Computed values

When O8PbSr7 in Fm-3m, No. 225 is calculated with r2SCAN+rVV10, the shear elastic modulus is 58 GPa and the Young's modulus (Y) is 146 GPa.
We ran r2SCAN+U on Ac3FeO6 in Cmc21, No. 36 and found that its local magnetic moment on Fe is 3.75 μ_B.
We ran GGA-PBEsol on BiCsF6Zn in P312, No. 149 (biaxially strained by -1.5% in the (10-10) plane, cell otherwise fixed) (remark: without LO-TO splitting) and found that its highest Γ-point phonon frequency is 433 cm^-1.
We ran GW (G0W0 from r2SCAN) on BCa2FN2 in Pnma, No. 62 and found that its calculated E_gap is 5.02 eV.
We ran r2SCAN+rVV10 on Bi2Sn2Te5 in P-3m1, No. 164 and found that its layer exfoliation energy is 19.1 meV Å⁻², its E_exf is 36 meV per atom and its IE (monolayer) is 5.08 eV.
When N2TiV in I41/amd, No. 141 (double counting: following, kelvin: 600) is calculated with PBEsol+DMFT at 600 K, paramagnetic, the DMFT gap in the paramagnetic phase is 0.0 eV.
We ran r2SCAN+rVV10 on Pm-3m Ti3AlN(110) on R-3m RbYS2(10-14) (remark: this method failed a lab check: work of separation) and found that its work of separation is 1.82 J m-2.
When AgIn3P2Te2 in P-4m2, No. 115 is calculated with r2SCAN+rVV10 and r2SCAN, the mean energy of the longitudinal polar phonons is 31 meV.
When Ta2PtSe2S4 in C2/m is calculated with r2SCAN+rVV10, the mean Pt Bader volume is 19.6 Å^3, the mean Ta Bader volume is 12.0 Å^3, the mean Se Bader volume is 25.0 Å^3 and the mean S Bader volume is 22.4 Å^3.
When RuO2 in P42/mnm (+3% biaxial strain in the (110) plane) is calculated with MS1, the average volume per atom is 11.0 Å³/atom. In experiments on unstrained RuO2 (P42/mnm), the volume is 10.46 Å³/atom (diffraction).
We ran GGA-PBEsol on TeZn in P63/mmc, No. 194 and found that its unit-cell edge length a is 4.479 Å, its c lattice constant is 6.460 Å, its density is 5.710 g/cm3, its ⟨d_NN⟩ is 2.586 Å, its smallest first-neighbour distance of tellurium is 2.586 Å and its largest Te–ligand distance in the first coordination shell is 2.586 Å. In the lab, TeZn (sphalerite type, F-43m) shows a density of 5.641 g/cm³ (298 K, X-ray diffraction).
When Li4NiO6Ti in C2, No. 5 is calculated with r2SCAN+U, the magnetization M is 0.00 μB per atom.
When NZr2 in I41/amd, No. 141 is calculated with mBEEF, the calculated E_gap is 0.00 eV.
We ran r²SCAN on GdCuO2 in P63/mmc and found that its average volume per atom is 16.0 Å³/atom.
When EuGeO6Ru in P312, No. 149 is calculated with r2SCAN shifted to the HSE06 gap, the refractive index at 589 nm (E ⊥ c) is 2.57 and the refractive index along the c axis at 589 nm is 2.69.
When Cl4HgPbTl2 in C2/m, No. 12 (-2% (100) biaxial strain) is calculated with GGA-PBEsol (remark: without LO-TO splitting), the highest Γ-point phonon frequency is 202 cm^-1.
We ran r²SCAN on ScZr2AlC in P4/mmm and found that its 450 nm reflectance is 59 %, its 550 nm reflectance is 51 %, its 633 nm reflectance is 49 % and its 650 nm reflectance is 48 %.
We ran r²SCAN on BrCl4IRb2Th in Cm, No. 8 (remark: without LO-TO splitting) and found that its highest Γ-point phonon frequency is 290 cm^-1.
We ran r²SCAN on Ba3HoPu2O9 in P-3m1 and found that its formation energy per atom is -3.34 eV atom⁻¹.
We ran r2SCAN+rVV10 on AsSb3Te3 in R-3m, No. 166 and found that its plasmonic quality factor −ε_1/ε_2 at 633 nm is 0.07, its solar-weighted absorptance of an optically thick sample is 32 %, its daylight transmission at 10 nm thickness is 8 %, its width of the photon-energy range with hyperbolic dispersion is 0.00 eV and its average interband ε₂ between 800 and 2500 nm is 44.
We ran r²SCAN on Zr2RhGa2 in C2/m and found that its volume-normalised absorption cross-section of a small spherical particle in water over 400–700 nm is 16 μm²/μm³ and its volume-normalised absorption cross-section of a small spherical particle in water over 700–1350 nm is 5.3 μm²/μm³.
We ran r²SCAN on Si3Ti3V2 in P63/mcm, No. 193 and found that its incompressibility is 161 GPa.
When AlAs2In2N in I-4m2, No. 119 is calculated with HISS, the conduction-band effective mass is 0.08 m₀.
When sulfur replacing silicon at the interface between TiSi(010) and Si(110) (incorporated dose: 0.8x10^14 at/cm2) is calculated with r²SCAN (remark: the contact is strongly strained; an idealized interface; this method failed its lab check), the impurity energy at the interface relative to the Si interior is -2.50 eV and the segregation energy from bulk TiSi is -1.03 eV.
When inverse Heusler Fe2GeRu is calculated with r²SCAN, the mean Bader effective charge Q_B of Fe is 0.32 e, the mean Bader effective charge Q_B of Ru is -0.64 e and the mean Bader effective charge Q_B of Ge is 0.00 e.
When delafossite CuInO2 in R-3m, No. 166 is calculated with r2SCAN+rVV10, the conduction-band effective mass is 0.51 m₀.
When electrons in La2NCl3 in Ibam is calculated with HSE06 + spin-orbit coupling, the maximum S²σ/τ at 300 K for abs(S) ≥ 100 μV/K is 8.4 ×10¹⁰ W/(m K² s).
When HfS6Zr in Pm, No. 6 (300 K) is calculated with r2SCAN+rVV10, the median mean free path of heat-carrying phonons is 76 nm, the median heat-carrier speed is 2.6 km/s and the thermal-conductivity-weighted median phonon lifetime is 27 ps.
When N on S's site in Y3GaS6 in Cmc21 (site 8b at 0.16 0.23 0.8, in the growth that favours it most) is calculated with r2SCAN with HSE06 band edges, the defect formation energy E^f for a mid-gap Fermi level is 1.92 eV.
We ran r2SCAN+SOC on the MgSe3Y2(001) surface in I4/mmm, No. 139 (8.6 Å slab) and found that its work function φ is 2.10 eV.
We ran LDA on Au2CaSr in Amm2, No. 38 and found that its N(E) within ~0.2 eV of E_F is 0.586 states/eV per atom and its ⟨v_F⟩ is 5.187 10⁵ m/s.
We ran HSE06 + spin-orbit coupling on electrons in the conduction band of AlF6LiYb in P-31c, No. 163 and found that its Seebeck coefficient at 300 K and a carrier concentration of 1e+18 cm⁻³ is -416 uV/K, its Seebeck coefficient at 300 K and a carrier concentration of 1e+19 cm⁻³ is -223 uV/K and its Seebeck coefficient at 300 K and a carrier concentration of 1e+20 cm⁻³ is -73 uV/K.